Task: estimate the r2SCAN+U result for Tl3W2Cl9 (R3m, rhombohedral).
Answer: volume 27.4 Å³/atom

Q: What does DFT (r2SCAN) give for NiRuAl2 (P4/mmm, tetragonal)?
A: The volume is 12.6 Å³/atom.

Task: estimate the DFT (r2SCAN) result for HfZrGe2 (Pmn21, orthorhombic).
Answer: volume 18.4 Å³/atom

Q: What does PET-OMAD-S (machine-learned potential) give for diamond cubic Sn (at a pressure of 6 GPa)?
A: The volume is 31.1 Å³/atom.
In the lab, Sn (Fd-3m) at ambient pressure shows a volume of 34.19 Å³/atom (diffraction).

Q: What does DFT (PBE) give for ZnSiN2 (R-3m, rhombohedral) ((0001) biaxial strain, ε = +0.8%)?
A: The volume is 8.9 Å³/atom.

Q: What does r2SCAN+rVV10 give for NaAgFe2Se4 (I-4, tetragonal)?
A: The volume is 24.7 Å³/atom.

Q: What does DFT-LDA give for defect chalcopyrite ZnGa2Se4 (I-4)?
A: The volume is 22.9 Å³/atom.

Task: estimate the PET-OMAD-S (machine-learned potential) result for LiI (P63/mmc, hexagonal).
Answer: volume 25.5 Å³/atom
As measured, LiI (Fm-3m) has a volume of 27.00 Å³/atom (diffraction).

Task: estimate the DFT (PBEsol) result for Ge (R-3) (at 8 GPa).
Answer: volume 18.6 Å³/atom
In the lab, Ge (Fd-3m) at ambient pressure shows a volume of 22.63 Å³/atom (298 K, diffraction).

Q: What does DFT (r2SCAN) give for CaZnGaSiP (P3m1, trigonal)?
A: The volume is 20.0 Å³/atom.

Q: What does DFT (r2SCAN) give for TiBeB (Imma, orthorhombic)?
A: The volume is 9.9 Å³/atom.

Task: estimate the DFT (r2SCAN) result for hcp Mg (P63/mmc, hexagonal) (at a pressure of 2 GPa).
Answer: volume 21.5 Å³/atom
When Mg (P63/mmc) at ambient pressure is measured, the volume is 23.24 Å³/atom (diffraction).

Q: What does PBE+D3 give for GeSiC2 (P-6m2) (-3% uniaxial strain along [1-100])?
A: The volume is 15.3 Å³/atom.

Task: estimate the r2SCAN+rVV10 result for EuMnSbF (P4/nmm, tetragonal).
Answer: volume 20.9 Å³/atom
Measurements on EuMnSbF (P4/nmm) find a volume of 21.93 Å³/atom (293 K, diffraction).

Task: estimate the GFN1-xTB (tight binding) result for InGa2AlP4 (I-42m, tetragonal).
Answer: volume 22.8 Å³/atom

Task: estimate the r2SCAN+D4 result for NOI (Pmc21, orthorhombic).
Answer: volume 35.4 Å³/atom